Calculated properties

According to AM05, trigonal CMn2 (P-3m1, No. 164) has a computed E_gap of 0.00 eV.
At the r²SCAN level, tetragonal Cu6NbVSe8 (P-42m, No. 111) shows a computed E_gap of 1.06 eV.
At the PBEsol level, In3GaAlP5 (Cm) (at 4 GPa) shows a computed E_gap of 1.29 eV.
At the HSE06 level, Nb2(PO4)3 (Pbcn) shows a computed E_gap of 0.00 eV.
According to HSE06, CuBe2GaS4 (I-42m) has a computed E_gap of 3.41 eV.
According to HSE06, B3 beryllium telluride has a computed E_gap of 2.70 eV. In the lab, it shows a band gap of 2.8 eV (zinc blende, 300 K, indirect, optical reflection).
At the r²SCAN level, orthorhombic SrSnO3 (Pnma) shows a computed E_gap of 2.63 eV. As measured, SrSnO3 (Pnma) has an optical gap of 4.06 eV (perovskite).
According to M05-2X, rhombohedral NaAgF6 (R-3, No. 148) (+1% uniaxial strain along [1-100]) has a computed E_gap of 7.26 eV.
According to vdW-DF-cx, rhombohedral SrCoCuZn (R3m, No. 160) (on the lattice of SrPdCuZn) has a computed E_gap of 0.00 eV.
According to TM, zinc-blende gallium mononitride (+2.25% uniaxial strain along [111], other dimensions held) has a computed E_gap of 1.51 eV. In the lab, unstrained GaN (zincblende, F-43m) shows a band gap of 3.3 eV (0 K).
At the HSE06 level, C16H14F2N2O2 (P-1) shows a computed E_gap of 4.52 eV.
At the HSE06 level, Sr2Pt4BiAs3 (P-4m2) shows a computed E_gap of 0.00 eV.
At the HSE06 level, a trigonal BaIrAlO6(11-20) slab (P312, No. 149) (10.1 Å film) shows a computed E_gap of 1.09 eV.
According to r2SCAN+rVV10, rhombohedral Cs2Sc7CCl18 (R-3, No. 148) has a computed E_gap of 0.00 eV.
According to r2SCAN+rVV10, monoclinic Rb2K3O3 (Cm, No. 8) has a computed E_gap of 0.00 eV.
According to HSE06, trigonal AlPaVO6 (P312, No. 149) has a computed E_gap of 2.75 eV.
According to optB86b-vdW, tetragonal MoPt5 (P4/mmm, No. 123) has a computed E_gap of 0.00 eV.
According to DD-r2SCANH, monoclinic ScInAl2N4 (P2/m, No. 10) (at 6 GPa) has a computed E_gap of 3.21 eV.
According to HSE06, NaAgGeBr4 (Imma) has a computed E_gap of 3.15 eV.
According to HSE06, monoclinic Hg3CrO2F6 (C2/m, No. 12) has a computed E_gap of 2.52 eV.
At the r²SCAN level, orthorhombic MgIr2O6 (Cmmm, No. 65) shows a computed E_gap of 0.00 eV.
According to r²SCAN, AgAuF4 (I4/mcm) has a computed E_gap of 1.28 eV.
According to G0W0 with spin-orbit coupling, orthorhombic Ga2AlN3 (Cmc21, No. 36) has a computed E_gap of 4.39 eV. In experiments on Ga2AlN3 (alloy, P63mc), the band gap is 4.09 eV (film, photoluminescence peak).
According to HSE06, Zn4BeS5 (I-4m2) has a computed E_gap of 3.80 eV.
According to HSE06, monoclinic InAl3P2Sb2 (Cm, No. 8) has a computed E_gap of 1.60 eV.
According to SCAN+rVV10, tetragonal HfZr4C4P (I4/mmm, No. 139) has a computed E_gap of 0.00 eV.
At the HSE06 level, orthorhombic K2AgVSe4 (Fddd, No. 70) shows a computed E_gap of 1.92 eV.
At the LDA level, orthorhombic HfRuGe (Ima2, No. 46) shows a computed E_gap of 0.00 eV.
According to HSE12s, LiSnBr3 (P21/m) (+1.12% shear strain between [100] and [010]) has a computed E_gap of 3.26 eV.
According to HSE06, HfGeBr6 (C2/m) has a computed E_gap of 3.12 eV.
According to HISS, trigonal Sc3Ni2Cu (P-3m1, No. 164) (-0.8% biaxial strain in the (0001) plane) has a computed E_gap of 0.00 eV.
According to HSE06, orthorhombic Ca3MgO4 (Cmmm, No. 65) (+1.6% uniaxial strain along [001]) has a computed E_gap of 5.57 eV.